Computed values

Compound, Space group, Case, Functional, Remark, Result, experiment
AgMnF3, Pm-3m, -, HSE06, -, V/N 14 Å³ per atom, -
perovskite KCuF3, No. 140, -, r2SCAN+rVV10, -, crystallographic density Dx 4.08 g/cm³; E_compound − E_competing phases -36 meV/atom; atomisation energy per atom 3.97 eV/atom, -
CsCr5Se8, No. 71, -, r²SCAN, -, V/N 23 Å³ per atom, -
HfBeSi, No. 194, -, PBE, -, V/N 14 Å³ per atom, -
MnCrWO6, No. 102, -, r2SCAN+U, -, enthalpy of formation -2.2 eV/atom, -
PbSn4, No. 119, -, PBEsol, -, V/N 36 Å³ per atom, -
Ba2HgCd2Bi3, No. 63, -, "r2SCAN+rVV10, from the Fermi surface", -, mean plasma frequency 3.16 eV, -
LaY2Cu3Si3, No. 187, -, r²SCAN, -, V/N 19 Å³ per atom, -
LaScTa2S8, No. 8, -, vdW-DF, -, calculated bandgap energy 0.8 eV, -
RaBiO2Br, No. 141, -, r2SCAN+rVV10, -, enthalpy of formation -2.1 eV/atom, -
ZrCu2, No. 139, -, PBE, -, calculated bandgap energy 0.0 eV, -
MgZnO2, P-4m2, "+2% biaxial strain in the (100) plane, other dimensions held", rigid-ion Morse (force field), -, strain energy per atom 8.640 meV/atom; mean in-plane normal stress in the tension-positive convention 5.578 GPa, -
Li2EuGeS4, No. 121, -, r2SCAN+rVV10, -, V/N 20 Å³ per atom, -
hexagonal Li3P, P63/mmc, -0.5% biaxial strain in the (11-20) plane, PBE, -, lowest ω_opt(Γ) (< 0 if imaginary) 126.6 cm⁻¹, -
ordered AlP0.25As0.75, No. 121, -, PET-OMAD-S (machine-learned potential), -, "lowest ω_opt(Γ) (< 0 if imaginary) 94.12 cm⁻¹; lattice thermal conductivity at room temperature, averaged over x, y and z 40.52 W/mK; lattice thermal conductivity perpendicular to the c axis at room temperature 41.79 W/mK; lattice thermal conductivity κL along c at room temperature 37.98 W/mK; isotropic average of the lattice thermal conductivity tensor at room temperature in the absence of isotopic disorder 40.52 W/mK", -
HfTiC, No. 160, -, rev-vdW-DF2, -, density of states within about 0.2 eV of the Fermi energy 0.601 states/eV per atom; average electron speed at the Fermi level 3.161 10⁵ m/s, -
zinc-blende InP, No. 216, 2 GPa, PBE, -, effective mass of electrons 0.05 m_0, InP (F-43m) at ambient pressure: electron mass 0.079 m_e (interband magnetooptic transitions)
wurtzite AlN, No. 186, "uniaxial strain ∥ [1-100]: +2.4%, transverse dimensions constant", r²SCAN, -, strain energy per atom 7.251 meV/atom; axial stress under uniaxial loading (tensile positive) 9.539 GPa, -
CsCl-type CoFe, -, "(110) facet, d_slab = 12.1 Å", LDA, doubtful: it includes the strain energy of another functional's geometry, surface formation energy 2.8 J m⁻², -
Ti2MoB2, No. 127, -, r²SCAN, -, crystallographic density Dx 6.19 g/cm³; E_compound − E_competing phases 21 meV/atom; atomisation energy per atom 6.19 eV/atom; Fermi-level density of states 0.47 per eV per atom, -
olivine NaYGeO4, -, -, r²SCAN, -, net spin moment 0.0 μB per atom, -
Zr7N4O8, No. 2, -, PBE0@PBE, -, calculated lowest direct bandgap 5.152 eV, -
As, No. 164, -, r²SCAN, -, calculated bandgap energy 0.3 eV, As (grey amorphous): band gap 1.2 eV (300 K)
SrSnP2Se6, No. 4, -, r2SCAN+rVV10, -, low-frequency dielectric constant 22, -
BaIn2As2, No. 194, -, HSE06, -, net spin moment 0.0 μB per atom, -
EuGe2-type CaSi2, -, -, PBEsol, -, V/N 21 Å³ per atom, volume 22.25 Å³/atom (diffraction)
LuRuO3, Pnma, -, r²SCAN, -, crystallographic density Dx 9.70 g/cm³; atomisation energy per atom 6.23 eV/atom, -
PtS2, No. 164, "sheet, 2 monolayers", MACE-MPA-0+D3(BJ) (machine-learned potential), -, cleaving energy 0.6 J m⁻², -
cubic Rb2GeF6, Fm-3m, -, r2SCAN+rVV10, -, crystallographic density Dx 4.02 g/cm³; E_compound − E_competing phases 11 meV/atom; atomisation energy per atom 4.27 eV/atom, -
SrGaSiH, P3m1, -2% biaxial strain in the (0001) plane, PBE, -, calculated bandgap energy 0.6 eV, -
B1 NaBr, -, -, r²SCAN, -, V/N 26 Å³ per atom, "volume 26.65 Å³/atom (305 K, diffraction)"
D022 NbAl3, -, -, PBEsol, -, enthalpy of formation -0.4 eV/atom, -